Calculated properties

## Mn2Co4GeSb (P4/mmm)
PET-OMat-S (machine-learned potential) results
volume: 12.7 Å³ per atom

## indium(III) telluride (C2/m)
r²SCAN+rVV10 results
volume: 35.7 Å³ per atom
measured: In2Te3 (F-43m): volume 35.18 Å³/atom (diffraction)